Reported measurements

Experiment gives Ni3S4 (Fd-3m, 56 atoms per cell) a unit cell volume of 850 Å³. Experiments find that CuH8C4N2O2F2 (P21/c, 38 atoms per cell, 150 K, diffraction) has a unit cell volume of 368 Å³. Experiment gives CaCl2 (Pnnm, Z = 2, 298 K, X-ray powder diffraction) a unit cell volume of 168 Å³. Experiments find that SrRu2O6 (P-31m, 9 atoms per cell, 295 K, powder diffraction) has a unit cell volume of 123 Å³. Experiment gives CdGeO3 (R-3, hexagonal axes, 30 atoms per cell, structure refinement) a unit cell volume of 336 Å³. Experiments find that LuOI (P4/nmm, 6 atoms per cell) has a unit cell volume of 137 Å³. Experiments find that FeSc2S4 (spinel, Fd-3m, 56 atoms per cell) has a unit cell volume of 1170 Å³. Experiments find that V3Sn (Pm-3n, Z = 2, diffraction) has a unit cell volume of 120 Å³. Experiment gives PrTe2Se (Cmcm, Z = 4, diffraction) a unit cell volume of 456 Å³. Experiment gives Tm4Si2S3O7 (I41/amd, 128 atoms per cell, diffraction) a unit cell volume of 1800 Å³. Experiments find that K (bcc, Im-3m, 2 atoms per cell, 0 K) has a unit cell volume of 143 Å³. Experiment gives K2HgI4 (P31c, 14 atoms per cell, diffraction) a unit cell volume of 882 Å³.